Simulation summary

## K3SmF6 (P2_1/c)
r2SCAN meta-GGA results
volume: 19.1 Å³/atom

## In2GaAlP4 (Cm)
HSE06 hybrid DFT results
volume: 22.9 Å³/atom

## BiCu3S3 (P212121)
BLYP results
volume: 22.6 Å³/atom
experiment: volume 19.26 Å³/atom (diffraction)

## Nb4AlN3 (P6_3/mmc)
r²SCAN-L results
volume: 12.5 Å³/atom

## Ru2Si (Fm-3m)
HSE06 hybrid DFT results
volume: 14.3 Å³/atom

## β-beryllium monoxide
r2SCAN meta-GGA results
volume: 7.1 Å³/atom
experiment: volume 6.97 Å³/atom (diffraction)

## ScTiPt2 (P4/mmm)
r2SCAN meta-GGA results
volume: 16.6 Å³/atom

## CrTaAs2 (P-3m1)
r²SCAN+rVV10 results
volume: 17.2 Å³/atom

## Mg2GeO4 (Fd-3m)
PET-OMat-S (machine-learned potential) results
volume: 10.4 Å³/atom
experiment: volume 10.01 Å³/atom (diffraction)

## LaCu6Ag6 (Immm)
r2SCAN meta-GGA results
volume: 16.0 Å³/atom

## Mg2Cd2TeS3 (Pmn2_1)
r²SCAN+rVV10 results
volume: 26.0 Å³/atom

## BaSrAu3 (Amm2), pressure: 2 GPa
DFT (PBEsol) results
volume: 26.7 Å³/atom